Computed values

At the DFT-LDA level, W4Rh [I4/m, No. 87] shows a calculated bandgap energy of 0.00 eV. According to HSE12s+SOC, Ti2NbSi2 [P4/mbm, No. 127] (+3% axial strain in the [110] direction) has a calculated bandgap energy of 0.00 eV. According to DFT (r2SCAN), CmF3 [P6_3/mmc, No. 194] has a calculated bandgap energy of 4.55 eV. At the AM05 level, Ba4S3Se [Pm-3m] (on the lattice of Sr4S3Se) shows a calculated bandgap energy of 1.58 eV. According to hybrid DFT (HSE06), CsTl4Br5 [Immm, No. 71] has a calculated bandgap energy of 3.23 eV. According to DD-RSH-CAM, tetragonal CHN [I4mm, No. 107] (at p = 1.5 GPa) has a calculated bandgap energy of 10.76 eV. At the hybrid DFT (HSE06) level, MnSnGeO5 [C2/c, No. 15] shows a calculated bandgap energy of 3.23 eV. At the DFT (PBEsol) level, AgGe2As3 [Imm2, No. 44] shows a calculated bandgap energy of 0.00 eV. At the r2SCAN+U level, K4BaNp3O12 [Im-3m, No. 229] shows a calculated bandgap energy of 2.37 eV. According to hybrid DFT (HSE06), LiNbO3-type magnesium titanium trioxide [R3c, No. 161] (+2% biaxial (0001) strain at constant perpendicular cell length) has a calculated bandgap energy of 5.14 eV. In experiments on unstrained MgTiO3 (geikielite, R-3), the band gap is 3.7 eV. At the DFT (r2SCAN) level, LaMgNi8B2 [P6/mmm, No. 191] shows a calculated bandgap energy of 0.00 eV. According to hybrid DFT (HSE06), SrEr2Se4 [Pnma, No. 62] (remark: 4f levels left out) has a calculated bandgap energy of 2.16 eV. According to hybrid DFT (HSE06), Sc3IrO [R-3c, No. 167] has a calculated bandgap energy of 0.00 eV. At the rev-vdW-DF2 level, orthorhombic SiS2 [Ibam] (+2% uniaxial strain along [001]) (remark: doubtful: it relaxed to a cell whose proportions differ from the given one's by over 8%) shows a calculated bandgap energy of 2.52 eV. At the WC level, V5AlC2 [P-6m2, No. 187] shows a calculated bandgap energy of 0.00 eV. According to MS2, Cs2LiCrH6 [P-3m1, No. 164] (at the lattice parameters of Rb2LiCrH6) has a calculated bandgap energy of 3.39 eV. According to PBEsol+SOC, Heusler MnFe2Si (+1.6% biaxial (110) strain at constant perpendicular cell length) has a calculated bandgap energy of 0.00 eV. At the HSE12s level, Nb2O5 [C2/m] (+1% uniaxial strain along [001]) shows a calculated bandgap energy of 4.26 eV. When unstrained Nb2O5 (amorphous) is measured, the band gap is 3.4 eV. According to hybrid DFT (HSE06), alpha-sodium vanadium trioxide [C2/c, No. 15] has a calculated bandgap energy of 4.87 eV. In experiments on it, the band gap is 3.1 eV (powder, 295 K, diffuse reflectance). According to hybrid DFT (HSE06), Lu2PtB3C3Bi [R3] (remark: without spin-orbit coupling) has a calculated bandgap energy of 0.05 eV. At the hybrid DFT (HSE06) level, D022 vanadium trialuminide [I4/mmm, No. 139] (+1.6% axial strain in the [100] direction) shows a calculated bandgap energy of 0.00 eV. According to DFT-LDA, Li4CrFe3O8 [P2/m, No. 10] (ε_biax = -2.4% in the (001) plane) (remark: doubtful) has a calculated bandgap energy of 0.00 eV. According to hybrid DFT (HSE06), ordered AgBr0.5I0.5 [P4/mmm, No. 123] has a calculated bandgap energy of 1.72 eV. According to hybrid DFT (HSE06), C8H6Cl2O2 [P-1, No. 2] has a calculated bandgap energy of 4.37 eV.